Calculated properties

crystal & space group & system & theory & remark & highest-frequency Γ mode without LO–TO splitting [cm-1] & expt. \\
\hline
Ba2GaSnAs & P21/m & - & r2SCAN+rVV10 & without LO-TO splitting & 264 & - \\
H (hydrogen) & Pa-3 & P = 3 GPa & PBEsol+D3 & without LO-TO splitting & 4061 & H2 (P63/mmc) at ambient pressure: highest zone-centre phonon 4150 cm⁻¹ (coherent Raman spectroscopy of the Q1(0) vibron) \\
WO3 (tungstia) & P63cm & - & r2SCAN & has imaginary modes; without LO-TO splitting & 1055 & - \\
Ba2CdS3 & Pnma & - & r2SCAN+rVV10 & without LO-TO splitting & 301 & - \\